Simulation summary

We ran r2SCAN+rVV10 on C$_{10}$H$_{16}$O$_2$ (space group Cc) and found that its formation energy is -0.26 eV/atom.

Measurements on MnCo2Al (Fm-3m) find a saturation moment per atom of 1.002 μB (polycrystal, 4.2 K, magnetisation at 70 kOe). We ran r2SCAN on full-Heusler MnCo$_2$Al and found that its magnetic moment is 1.04 μB/atom.

We ran r2SCAN+rVV10 with HSE06 band edges on O-site S in Au$_2$O(SeO$_3$)$_2$ (space group Pba2) (2a site at x = 0, y = 0, z = 0.69, in equilibrium with the competing phases the host would decompose into) (remark: further charges may be stable) and found that its formation energy with Fermi level in mid gap is 4.80 eV.

When Cs on Er's site in CsErZnSe3 (space group Cmcm) is calculated with r2SCAN+rVV10 with HSE06 band edges (remark: further charges may be stable), the zero phonon line (electron capture at charge -1) is 1.81 eV, the relaxation energy (electron capture at charge -1) is 0.63 eV, the mean phonon energy (electron capture at charge -1) is 16 meV, the lower bound on the Huang Rhys factor (electron capture at charge -1) is 38.5, the classical barrier to nonradiative capture (electron capture at charge -1) is 0.54 eV and the emission peak if radiative (electron capture at charge -1) is 1.17 eV.

When LaMo$_2$O$_6$ (space group P2$_1$) is calculated with r2SCAN+U, the elastic constant (C11) is 142 GPa, the elastic constant (C12) is 93.5 GPa, the elastic constant (C13) is 92.1 GPa, the elastic constant (C22) is 230 GPa, the elastic constant (C23) is 139 GPa and the elastic constant (C33) is 222 GPa.

When CoAl (Pm-3m) is measured, the formation enthalpy is -26.4 kcal/mol (CsCl type). When B2 CoAl (space group Pm-3m) is calculated with revTPSS, the formation energy is -0.59 eV/atom.

When LaScSn (space group P4/nmm) is calculated with r2SCAN, the nearest neighbours (Sc–Sn) is 3.05 Å and the nearest neighbours (La–Sn) is 3.39 Å.

When In$_4$AsSe$_3$ (space group I4/mmm) is calculated with anisotropic Eliashberg theory in r2SCAN, the superconducting temperature by anisotropic Eliashberg theory in r2SCAN, with any correction for spin-orbit coupling is 3.6 K.